{"formula": "mercury beryllium telluride HgBe4Te4", "sg": "R3m", "xc": "DFT-r2SCAN", "bulk modulus [GPa]": 51}
{"formula": "Cu2Au6Sn", "sg": "C2/m", "xc": "DFT-r2SCAN", "bulk modulus [GPa]": 109}
{"formula": "MgTiIr4Zn2 intermetallic", "sg": "P4/mmm", "xc": "DFT-r2SCAN", "bulk modulus [GPa]": 217}
{"formula": "magnesium thiogallate (MgGa2S4)", "sg": "P-42m", "xc": "DFT-r2SCAN", "bulk modulus [GPa]": 51}
{"formula": "ScMoCr4 intermetallic", "sg": "F-43m", "xc": "DFT-r2SCAN", "bulk modulus [GPa]": 216}
{"formula": "hafnium germanate (HfGeO4)", "sg": "I41/amd", "xc": "DFT-r2SCAN", "bulk modulus [GPa]": 222, "expt.": "HfGeO4 (I41/a): bulk modulus = 242 GPa (high-pressure angle-dispersive powder X-ray diffraction)"}
{"formula": "La2Pd2O5", "sg": "P42/m", "xc": "DFT-r2SCAN", "bulk modulus [GPa]": 144}
{"formula": "C1 S1 Sc2", "sg": "R-3m", "xc": "DFT-r2SCAN", "bulk modulus [GPa]": 132}
{"formula": "Ca1 Cu3 O12 Sn1 Tc3", "sg": "Pmmn", "xc": "r²SCAN+U", "bulk modulus [GPa]": 221}
{"formula": "B1 Ca1 Ga1 O4", "sg": "Ccc2", "xc": "DFT-r2SCAN", "bulk modulus [GPa]": 88}
{"formula": "C1 Ge1 Ta2", "sg": "R3m", "xc": "DFT-r2SCAN", "bulk modulus [GPa]": 229}
{"formula": "IrCuGa3 intermetallic", "sg": "C2/m", "xc": "DFT-r2SCAN", "bulk modulus [GPa]": 131}
{"formula": "hafnium nickel antimonide HfNi5Sb", "sg": "P4/mmm", "xc": "DFT-r2SCAN", "bulk modulus [GPa]": 162}
{"formula": "HfZr3Mo8", "sg": "R3m", "xc": "DFT-r2SCAN", "bulk modulus [GPa]": 199}
{"formula": "Ni2RhPd intermetallic", "sg": "P4/mmm", "xc": "DFT-r2SCAN", "bulk modulus [GPa]": 212}
{"formula": "V5Mo2Ir", "sg": "I4/mmm", "xc": "DFT-r2SCAN", "bulk modulus [GPa]": 248}